Computed values

Q: What does r²SCAN give for orthorhombic CaCuScTe2S (space group #63)?
A: The density-of-states mass of conduction electrons is 0.59 m_0, the conduction band effective density of states N_c at 300 K is 1.1e+19 cm⁻³, the ΔE to next CB is 0.33 eV, the effective hole mass is 0.42 m_0, the m_dh* is 0.66 m_0 and the N_v at 300 K is 1.3e+19 cm⁻³.

Task: estimate the r²SCAN result for orthorhombic SRO (SrRuO3) (space group #65).
Answer: Sr-4d N(E_F) per eV per Sr atom 0.032, Ru-4d N(E_F) per eV per Ru atom 0.90 and O-2p N(E_F) per eV per O atom 0.13

Task: estimate the r²SCAN and r²SCAN+rVV10 result for C4H2N5O6Rb (space group Pc).
Answer: ε(0) 4.3

Experiment gives CaIrO3 (Pnma) a bulk modulus of 198 GPa (single crystal, single-crystal compression to 8 GPa).
Task: estimate the r²SCAN result for perovskite calcium iridate.
Answer: compression modulus 194 GPa

Task: estimate the r²SCAN result for Y2W4Ni3C3 (space group C2/c).
Answer: plasma frequency 2.36 eV, root-mean-square Fermi velocity 2.27 ×10⁵ m/s, interconnect figure of merit ρλ 21.7 ×10⁻¹⁶ Ω m², min. plasma freq. 2.06 eV, largest intraband plasma frequency 2.64 eV and resistivity scaling figure of merit ρλ for the best axis 17.8 ×10⁻¹⁶ Ω m²

Task: estimate the r²SCAN result for monoclinic scandium niobate (ScNbO4) (space group #12).
Answer: magnetic moment per atom 0.00 Bohr magnetons per atom

Q: What does r²SCAN+rVV10 give for R-3c LaCuO3(01-12) on C2/c Y2MoO6(100) (remark: this method failed a lab check: work of separation)?
A: The interfacial work of separation is 1.72 J m-2.

Q: What does r²SCAN+rVV10 give for tetragonal Cs2GeI2Br2 (space group #139)?
A: The energy above the ground-state hull is 0.0 meV per atom, the cohesive energy E_c is 2.97 eV/atom, the crystallographic density D_x is 4.36 g cm⁻³ and the ΔE_f with SOC is -1.324 eV/atom.